| Formula | Space group | Functional | Remark | Volume per atom [Å³ per atom] | lab value |
|---|---|---|---|---|---|
| Zr4Co2In3Sn2 | Pbam | DFT (r2SCAN) | - | 20.3 | - |
| tetradymite-type Sb2Te2Se | #166 | BLYP | it relaxed far from the starting structure | 54.6 | volume = 30.32 Å³/atom (302 K, diffraction) |